compound & space group & system & theory & volume [Å³/atom] & measured \\
\hline
trigonal Cs$_{2}$TiTa$_{6}$O$_{18}$ (cesium titanium tantalum oxide) & P$\bar{3}$m1, no. 164 & - & DFT-r2SCAN & 15.0 & - \\
orthorhombic HfNbSi$_{2}$ (hafnium niobium silicide) & Pmn2$_{1}$, no. 31 & - & DFT-r2SCAN & 16.1 & - \\
tetragonal LaLuNb$_{2}$S$_{8}$ (lanthanum lutetium niobium sulfide) & I$\bar{4}$, no. 82 & - & DFT-PBEsol & 22.6 & - \\
LuAg2 & I4/mmm & - & r2SCAN+rVV10 & 19.7 & - \\
Ni11As8 & P41212 & - & DFT-r2SCAN & 13.3 & volume = 13.56 Å³/atom (diffraction) \\
Ba5Nb0.5Ta3.5O15 & P-3m1 & random alloy & DFT-r2SCAN & 14.4 & - \\
rhombohedral YbMo$_{6}$S$_{8}$ (ytterbium molybdenum sulfide) & R$\bar{3}$, no. 148 & - & DFT-r2SCAN & 18.4 & volume = 18.36 Å³/atom (diffraction) \\
ThRb5F9 & Cmc2_1, #36 & - & DFT-r2SCAN & 20.0 & - \\
tetragonal Ba$_{16}$HfZr$_{12}$Ti$_{3}$O$_{48}$ & I4mm, no. 107 & - & r2SCANh & 14.3 & - \\
GaAsHI & Pmn21 & - & HSE06+D3 & 24.1 & - \\
CsGaS2 & I4/mcm & - & DFT-r2SCAN & 28.2 & CsGaS2 (C2/c): volume = 30.83 Å³/atom (diffraction) \\
hexagonal titanium monosulfide & P$\bar{6}$m2, no. 187 & - & DFT (LDA) & 14.0 & TiS (R-3m): volume = 14.86 Å³/atom (diffraction) \\
triclinic LaBi$_{8}$Fe$_{7}$(BO$_{3}$)$_{16}$ & P$\bar{1}$, no. 2 & - & r2SCAN+U & 11.1 & - \\
Be5STe4 & R3m & - & DFT-PBEsol & 20.4 & - \\
BaSrMgAs2 & Cmc21 & - & r2SCAN+rVV10 & 30.3 & - \\
Al4GaInPd4 & C2/m, No. 12 & under 6 GPa & DFT-PBEsol & 15.9 & - \\
LaCoGe & P4/nmm & spins alternating (110) planes & DFT-PBEsol & 19.8 & LaCoGe (P4/nmm): volume = 20.60 Å³/atom (diffraction) \\
orthorhombic Au$_{2}$InGe (gold indium germanide) & Pmmn, no. 59 & - & DFT-r2SCAN & 20.7 & - \\
tetragonal Ag-Al compound Ag$_{5}$Al$_{4}$ & I4/mmm, no. 139 & - & DFT-r2SCAN & 16.4 & - \\
cubic perovskite BaNbO$_{3}$ & - & - & DFT (LDA) & 13.1 & volume = 13.18 Å³/atom (diffraction) \\
tetragonal SmTbO$_{2}$Te & I4mm, no. 107 & - & DFT-r2SCAN & 19.9 & - \\
trigonal Sr$_{6}$Ru$_{3}$O$_{14}$ (strontium ruthenium oxide) & P3, no. 143 & - & DFT-r2SCAN & 15.5 & - \\
tetragonal GaAl$_{4}$Sb$_{2}$As$_{3}$ & I$\bar{4}$m2, no. 119 & - & SG4 & 25.0 & - \\
AgZnCl3 & C2/c & - & r2SCAN+rVV10 & 23.4 & - \\